{"compound": "BaCu2O2", "space_group": "I41/amd", "system": "holes", "method": "r2SCAN + SOC", "Seebeck coefficient at 600 K (doping 1e+18 per cm³) [μV/K]": 686, "Seebeck coefficient at 600 K (doping 1e+19 per cm³) [μV/K]": 488, "Seebeck coefficient at 600 K (doping 1e+20 per cm³) [μV/K]": 296, "Seebeck coefficient at 600 K (doping 1e+21 per cm³) [μV/K]": 138}
{"compound": "BiTi8O7(010) (Cmmm)/NdSe(100) (Fm-3m) interface", "method": "r2SCAN+rVV10", "work of separation [J/m²]": 1.35, "shortest distance across [Å]": 2.33, "contact potential [eV]": 1.84}
{"compound": "GaYZn", "space_group": "P6_3/mmc, #194", "method": "r2SCAN", "unscreened plasma energy of free electrons [eV]": 3.89, "least unscreened plasma energy over polarisations [eV]": 2.79, "lowest plasmon [eV]": 13.78, "plasmonic quality −ε1/ε2 at 633 nm": 0.39, "sunlight absorbed by an opaque piece [%]": 44, "daylight through a 10 nm film [%]": 40}
{"compound": "AlAs5Ga2In2", "space_group": "Imm2, #44", "method": "PET-OMAD-S (machine-learned potential)", "lowest optical phonon at the zone centre (negative if imaginary) [cm⁻¹]": 45.41}
{"compound": "CdN8Na4U3", "space_group": "R-3m, #166", "system": "Cd vacancy defect", "method": "r2SCAN with HSE06 band edges", "remark": "further charges may be stable", "unpaired electrons (charge +4)": 0.00, "unpaired electrons (charge +3)": 1, "unpaired electrons (charge -2)": 0.00}
{"compound": "As2BaRh", "space_group": "Cmcm, #63", "method": "r2SCAN", "resistivity times mean free path along worst axis [×10⁻¹⁶ Ω m²]": 31.7}
{"compound": "Ba3Bi2", "space_group": "P-3m1, #164", "system": "calculated at 600 K", "method": "r2SCAN+rVV10", "lattice thermal conductivity [W/(m K)]": 0.46, "isotopically pure lattice thermal conductivity [W/(m K)]": 0.46, "lattice thermal conductivity in 100 nm grains [W/(m K)]": 0.39, "lattice thermal diffusivity [mm²/s]": 0.51, "isochoric heat capacity [MJ/(m³ K)]": 0.90, "heat capacity weighted anharmonic linewidth percent of frequency": 7.1}
{"compound": "O6Sr3Y2", "space_group": "P-3m1, #164", "method": "r2SCAN+rVV10", "formation energy [eV/atom]": -3.42}
{"compound": "Cs3Ta2Ni3S8", "space_group": "C2", "method": "HSE06", "calculated least direct gap [eV]": 2.23, "calculated band gap with spin-orbit coupling [eV]": 2.17}
{"compound": "F6NO2Os", "space_group": "Cmmm, #65", "system": "at a pressure of 6 GPa", "method": "r2SCAN+D3(BJ)", "lowest optical phonon at the zone centre (negative if imaginary) [cm⁻¹]": -55.71}
{"compound": "GaN", "system": "complex formed by Ca replacing Ga and a Ga vacancy defect", "method": "HSE06", "remark": "the host may rearrange around Ca_Ga–v_Ga(-1); Ca_Ga–v_Ga can rearrange into a lower defect", "binding energy (positive if they attract) (Ca_Ga(-1) + v_Ga(0) → Ca_Ga–v_Ga(-1)) [eV]": 0.84}
{"compound": "LaNiGe3", "space_group": "I4mm", "method": "r2SCAN", "width of hyperbolic range [eV]": 0.00, "mean interband ε2 from 800 to 2500 nm": 35}
{"compound": "wurtzite ZnO", "space_group": "P63mc", "system": "Ag on Zn's site next to interstitial H", "method": "r2SCAN", "binding energy (positive if they attract) (Ag_Zn(0) + H_i(+1) → Ag_Zn–H_i(+1)) [eV]": 0.66, "binding energy (positive if they attract) (Ag_Zn(-1) + H_i(+1) → Ag_Zn–H_i(0)) [eV]": 1.18}
{"compound": "Ba5Ga6O14", "space_group": "Cmc2_1, #36", "method": "r2SCAN+rVV10, an upper bound", "depth of the polar well [meV per atom]": -7.0, "barrier to reversing the polarisation [meV per atom]": 119.6}
{"compound": "Ti2CdC", "space_group": "P63/mmc", "method": "r2SCAN", "shear modulus [GPa]": 70.5, "Young's modulus [GPa]": 178, "Poisson ratio": 0.26, "density [g/cm³]": 6.13, "hydrostatic bulk modulus [GPa]": 123, "universal anisotropy index": 1.0}
{"compound": "GaInO3 II", "system": "-0.8% (11-20) biaxial strain", "method": "PET-OMat-S (machine-learned potential)", "volume [Å³/atom]": 11.9, "experimental value": "unstrained GaInO3 (P63/mmc): volume = 11.42 Å³/atom (diffraction)"}
{"compound": "As4GeTe7(0001) surface", "space_group": "P-3m1, #164", "method": "r2SCAN+rVV10", "surface semilocal electron affinity [eV]": 4.42, "surface semilocal ionisation energy [eV]": 4.64}
{"compound": "SrMg2Sn2", "space_group": "I4/mmm", "system": "+1.2% uniaxial strain along [110]", "method": "LAK", "density of states within about 0.2 eV of the Fermi level [states/eV per atom]": 0.292, "energy relative to the unstrained cell [meV/atom]": 0.483, "uniaxial stress, positive in tension [GPa]": 0.491}
{"compound": "CuEu2O14S2Te2", "space_group": "P-1, #2", "method": "r2SCAN", "formation energy [eV/atom]": -1.82}
{"compound": "AgO4S", "space_group": "Pnma, #62", "method": "r2SCAN", "magnetic moment [μB/atom]": 0.00}
{"compound": "CoNi2", "space_group": "Pnma", "method": "r2SCAN", "volume [Å³/atom]": 10.6}
{"compound": "B3Hf2Hg2", "space_group": "P-3m1, #164", "method": "r2SCAN", "density [g/cm³]": 13.29, "energy above competing phases [meV/atom]": 28, "cohesive energy [eV/atom]": 5.28, "states at Fermi level [per eV per atom]": 0.24}
{"compound": "C8H5F3N2O", "space_group": "P-1, #2", "method": "r2SCAN+rVV10", "calculated least direct gap [eV]": 2.71}
{"compound": "MgCd7O8", "space_group": "P3m1", "system": "Li on Mg's site, in the growth that favours it most", "method": "r2SCAN with HSE06 band edges", "formation energy with Fermi level at valence band top (charge +1) [eV]": 1.57, "formation energy with Fermi level at valence band top (charge 0) [eV]": 1.76, "formation energy with Fermi level at valence band top (charge -1) [eV]": 2.14}
{"compound": "monoclinic O4SiSr2", "system": "Fe replacing Sr, reduced coordinates (0.31, 0.16, 0.08), position 4e", "method": "r2SCAN with HSE06 band edges", "transition level above valence band (-1/-2) [eV]": 5.88, "transition level below conduction band (-1/-2) [eV]": 0.46}
{"compound": "Ge2Pd3(110) surface", "space_group": "Cmcm, #63", "method": "r2SCAN+rVV10", "surface energy [J/m2]": 1.36}
{"compound": "In2RhS4", "space_group": "Imma, #74", "method": "HSE06", "calculated band gap with spin-orbit coupling [eV]": 0.00}
{"compound": "InSb/In0.875Ga0.125Sb heterojunction, strained to InSb (001)", "method": "HSE06 + SOC", "remark": "a layer has next to no gap", "electron barrier from the first layer into the second [eV]": -0.064, "hole barrier from the first layer into the second [eV]": -0.037, "calculated first layer's gap [eV]": 0.077, "calculated second layer's gap [eV]": -0.024}
{"compound": "hexagonal B2Os", "method": "mBEEF", "formation energy [eV/atom]": -0.11}
{"compound": "AgSnZnZr", "space_group": "Pmmm, #47", "method": "r2SCAN", "interband ε2 (0.5 eV)": 18, "interband ε2 (0.75 eV)": 19, "interband ε2 (1 eV)": 19, "interband ε2 (1.25 eV)": 17, "interband ε2 (1.5 eV)": 18, "interband ε2 (2 eV)": 19}
{"compound": "Sc(OH)I2·5H2O", "space_group": "P-1, #2", "method": "r2SCAN+rVV10", "mean Bader charge (Sc) [e]": 2.21, "mean Bader charge (O) [e]": -1.25, "mean Bader charge (H) [e]": 0.60, "mean Bader charge (I) [e]": -0.67}
{"compound": "As2Ni8P", "space_group": "C2/m, #12", "method": "PBEsol", "bulk modulus [GPa]": 203}